| formula | space group | system | theory | atomic volume [Å3/atom] | observed |
|---|---|---|---|---|---|
| Ti3Si5C8 | P3m1 | - | DFT (PBEsol) | 11 | - |
| Pb3Ge5 | Amm2 | +0.75% biaxial strain in the (010) plane | HSE06 hybrid DFT | 30 | - |
| monoclinic Sn₄Bi | P2₁/c, no. 14 | - | r2SCAN+rVV10 | 29 | - |
| monoclinic Li₃InRh₂O₆ | C2/m, no. 12 | - | r2SCAN meta-GGA | 10 | - |
| monoclinic Ca₄MgNbO₆ | C2/m, no. 12 | - | SevenNet-0 (machine-learned potential) | 13 | - |
| rhombohedral Sb₂Se₂Te | R3̄m, no. 166 | at 2 gigapascals | MACE-MPA-0+D3(BJ) (machine-learned potential) | 27 | Sb2Se2Te (R3m) at ambient pressure: volume 28.79 Å³/atom (diffraction) |
| monoclinic La₄RuTe₃ | P2/c, no. 13 | - | r2SCAN+rVV10 | 33 | - |
| orthorhombic YScZn | Pnma, no. 62 | - | r2SCAN+rVV10 | 23 | - |
| tetragonal HfVRuNi | P4mm, no. 99 | - | SevenNet-l3i5 (machine-learned potential) | 15 | - |
| monoclinic RuOs₃Te₄Se₄ | C2/m, no. 12 | - | PET-MAD-S 1.6 (machine-learned potential) | 21 | - |
| rhombohedral Sn₃CuNi₂ | R3̄c, no. 167 | - | r2SCAN meta-GGA | 17 | - |
| trigonal BaSrGa₄O₈ | P3̄1m, no. 162 | - | r2SCAN meta-GGA | 15 | - |
| rhombohedral Ag₂GeTeO₆ | R3, no. 146 | - | r2SCAN meta-GGA | 13 | - |
| inverse spinel NiCo₂O₄ | P4₁22, no. 91 | - | r2SCAN+U | 10 | - |
| tetragonal La₄PdZn₃ | P4/mmm, no. 123 | - | r2SCAN meta-GGA | 26 | - |
| monoclinic C₆Cl₂N₄S₂ | P2₁/c, no. 14 | at 4 gigapascals | r2SCAN+D3(BJ)-ATM | 13 | C6Cl2N4S2 (P21/c) at ambient pressure: volume 15.53 Å³/atom (293 K, diffraction) |
| monoclinic C₅H₅AlBr₃N | P2₁/c, no. 14 | - | r2SCAN+rVV10 | 16 | volume 16.41 Å³/atom (123 K, diffraction) |
| cubic Nb₆NiGa | Pm3̄, no. 200 | - | HSE03 | 17 | - |
| monoclinic Ti₄Mo₂Au₃C₃ | C2/c, no. 15 | - | r2SCAN meta-GGA | 14 | - |
| orthorhombic Sc₅As₂Se | Pnma, no. 62 | - | r2SCAN meta-GGA | 20 | - |
| orthorhombic YBiHf₂O₈ | Fmm2, no. 42 | - | r2SCAN meta-GGA | 12 | - |
| triclinic InAl₂GaAsPSb₂ | P1, no. 1 | SL with (m, n) = (2, 2) | HSE06 hybrid DFT | 26 | - |
| orthorhombic NaV₂O₅ | Pmmn, no. 59 | - | r2SCAN+U | 12 | volume 12.25 Å³/atom (295 K, diffraction) |
| KSbBr6 | P42/m | - | r2SCAN+rVV10 | 35 | - |
| rhombohedral Ti₃Nb₂Ga₂ | R3̄m, no. 166 | - | r2SCAN meta-GGA | 17 | - |
| tetragonal TiAl₂Si | I4̄m2, no. 119 | - | r2SCAN meta-GGA | 15 | - |
| monoclinic Ca₄RhSb | C2/c, no. 15 | - | r2SCAN meta-GGA | 30 | - |
| rhombohedral Na₄La₃AcSe₈ | R3̄m, no. 166 | - | r2SCAN+rVV10 | 29 | - |
| orthorhombic Cs₂NaGdSb₂ | Ibam, no. 72 | - | r2SCAN+rVV10 | 42 | - |
| rhombohedral Mg₂HgZn₂Se₅ | R3m, no. 160 | - | r2SCAN+SOC | 25 | - |
| rhombohedral WFeCo₄Al₂ | R3̄m, no. 166 | - | r2SCAN meta-GGA | 12 | - |
| hexagonal Ca₂RhAl₃ | P6₃/mmc, no. 194 | - | r2SCAN meta-GGA | 20 | - |